Calculated properties

| compound | symmetry | case | measured | functional | result |
|---|---|---|---|---|---|
| antimony trifluoride | Aea2 | - | SbF3 (Ama2): optical gap 4.3 eV (UV-vis-NIR absorption edge) | PBE0 | calculated band gap 7.0 eV |
| Ni2InSbO6 | R3 | - | - | r2SCAN+U | density 6.73 g/cm³; energy above competing phases 3 meV/atom |
| Cu3PSeS3 | Pc | - | - | DD-r2SCANH with spin-orbit coupling | excess of the least direct gap over the band gap by DD-r2SCANH 0.11 eV |
| D022 vanadium trialuminide | I4/mmm | +3% equibiaxial strain in (001) | unstrained VAl3 (D022, I4/mmm): a = 3.78, c = 8.321 Å | r2SCAN | lattice constant a 3.856 Å; lattice constant c 8.146 Å; density 3.615 g/cm³; mean distance to the nearest neighbour 2.727 Å; shortest distance from V to its first shell of neighbours 2.727 Å; longest distance from V to its first shell of neighbours 2.805 Å |
| ferroelastic lead phosphate | - | - | density 7.38 g/cm³ (low-temperature monoclinic, single crystal, directly measured density) | r2SCAN+rVV10 | density 7.56 g/cm³; energy above competing phases -21 meV/atom; cohesive energy 5.13 eV/atom |
| PtGeSe | R3 | - | - | r2SCAN+rVV10 | hole mass in the heaviest direction 0.38 mₑ; holes' distance to the next band at their edge 0.66 eV; electrons' least distance to the next band, among the states near their edge 0.10 eV; holes' least distance to the next band, among the states near their edge 0.28 eV; distance from the electrons' edge to the other spin's 0.00 eV; distance from the holes' edge to the other spin's 0.00 eV |
| KInSn2S6 | P-31m | - | KInSn2S6 (trigonal): density 3.162 g/cm³ (100 K, calculated from X-ray cell) | PBE | density 3.35 g/cm³; cohesive energy 3.43 eV/atom |
| CeTh2O6 | I4/mmm | - | - | r2SCAN | density 9.07 g/cm³; energy above competing phases 7 meV/atom; cohesive energy 7.68 eV/atom |
| Yb2Y3P4 | R-3m | - | - | r2SCAN | formation energy -1.6 eV/atom |
| W2TcBe3 | P6_3/mmc | - | - | r2SCAN | density 11.58 g/cm³; energy above competing phases 228 meV/atom; cohesive energy 5.66 eV/atom; states at Fermi level 0.42 per eV per atom |
| periclase (magnesium oxide) | - | sheared by +3% between the [110] and [001] axes | unstrained MgO (Fm-3m): Young's modulus 315 GPa (ceramic, 298 K, typical value), Poisson's ratio 0.18 (298 K); unstrained MgO (periclase, Fm-3m): shear modulus 130.8 GPa (298 K) | PBEsol | shear modulus (Hill average) 124.6 GPa; Young's modulus (Hill average) 295.9 GPa; energy relative to the unstrained cell 3.788 meV/atom; shear stress 4.326 GPa; Poisson's ratio (Hill average) 0.187 |
| potassium tetrafluoromanganate(III) | P2_1/c | element: K | - | r2SCAN+U | mean binding energy of the K 5.81 eV per atom; mean voltage for removing all the K 5.81 V; swelling with the K, against the emptied crystal 51.7 %; energy above rivals with all the K removed 43 meV per atom; mean voltage of taking out all its K 5.81 V |